First-principles data

khatyrkite (Al2Cu) | EAM (force field) | volume: 15.8 Å³/atom [experimental value: volume 14.96 Å³/atom (diffraction)]
cubic boron arsenide, +0.75% biaxial strain parallel to (001) | DFT-PBE | volume: 14.2 Å³/atom [experimental value: unstrained BAs (F-43m): volume 13.63 Å³/atom (diffraction)]
SiAsO3F (Pnma, no. 62) | r2SCAN+rVV10 | volume: 13.9 Å³/atom
CsCo2NbSe6 (C2, no. 5) | DFT-r2SCAN | volume: 27.7 Å³/atom
Ti2Pt2SiGe (P-4m2, no. 115), periodic 2/2 multilayer | DFT-PBE | volume: 17.5 Å³/atom
double perovskite BYNO | r2SCANh | volume: 15.0 Å³/atom [experimental value: volume 14.99 Å³/atom (diffraction)]
silver phosphate (P-43n, no. 218) | DFT-PBE | volume: 14.2 Å³/atom [experimental value: volume 13.68 Å³/atom (diffraction)]
B3P2N (Imm2, no. 44) | PBE+D3(BJ) | volume: 9.6 Å³/atom
iron monoantimonide (P63/mmc, no. 194) | DFT-PBE (remark: not the ground state) | volume: 17.6 Å³/atom
Ti2NbC2N (I4mm) | DFT-r2SCAN | volume: 10.3 Å³/atom
VNbC (P3m1, no. 156) | AM05 | volume: 12.3 Å³/atom
BS (C2/m) | r2SCAN+rVV10 | volume: 14.3 Å³/atom
CrAs2O7 (P1) | r2SCAN+U | volume: 11.9 Å³/atom
TcRh4Ga5 (C2/m, no. 12) | DFT-r2SCAN | volume: 13.6 Å³/atom
Na7LiTe (P4/nmm) | DFT-PBE | volume: 34.0 Å³/atom
alpha-aluminum fluoride, +3% biaxial strain parallel to (0001) | DFT-PBEsol | volume: 11.6 Å³/atom [experimental value: unstrained AlF3 (R-3c): volume 10.92 Å³/atom (diffraction)]
RbNa3Pd2C4 (P21/m, no. 11) | r2SCAN+rVV10 | volume: 19.5 Å³/atom
PbCdI4 (C2/m) | r2SCAN+rVV10 | volume: 39.4 Å³/atom
ZB gallium arsenide, [110] axis strained uniaxially by -0.5% | PET-OMat-S (machine-learned potential) | volume: 23.8 Å³/atom [experimental value: unstrained GaAs (F-43m): volume 22.59 Å³/atom (diffraction)]
Li3Cr4O8 (R-3m) | r2SCAN+U | volume: 9.3 Å³/atom
NaInSe2 (C2/m, no. 12) | DFT-PBEsol | volume: 23.8 Å³/atom [experimental value: NaInSe2 (R-3m): volume 23.79 Å³/atom (diffraction)]
vanadium diiodide (Fd-3m, no. 227) | DFT-r2SCAN | volume: 33.4 Å³/atom
Al2PAs (P-4m2) | r2SCAN+rVV10 | volume: 21.5 Å³/atom
Y6NiZn2 (Immm, no. 71) | DFT-r2SCAN | volume: 25.8 Å³/atom
Rb2SeCl6 (Fm-3m, no. 225) | r2SCAN+rVV10 | volume: 27.1 Å³/atom [experimental value: volume 27.59 Å³/atom (diffraction)]
MgIr2Pt (Imm2, no. 44) | DFT-r2SCAN | volume: 14.7 Å³/atom
PbSb2O6-type calcium metaantimonate | DFT-PBE | volume: 13.9 Å³/atom [experimental value: volume 13.27 Å³/atom (294 K, diffraction)]
Mo3Ir (Pm-3n, no. 223) | DFT-PBEsol | volume: 15.1 Å³/atom
potassium hexafluorostannate (Fm-3m, no. 225) | DFT-r2SCAN | volume: 16.5 Å³/atom
LaHo2Ni2 (C2/m, no. 12) | DFT-r2SCAN | volume: 23.0 Å³/atom
RuCo2NiSi8 (Cmmm, no. 65), at a pressure of 10 GPa | CHGNet 0.3.0 (machine-learned potential) (remark: doubtful: it relaxed to a cell whose proportions differ from the given one's by over 8%) | volume: 12.8 Å³/atom
ZrRuNiSi2 (I-4m2, no. 119) | SevenNet-0 (machine-learned potential) | volume: 14.8 Å³/atom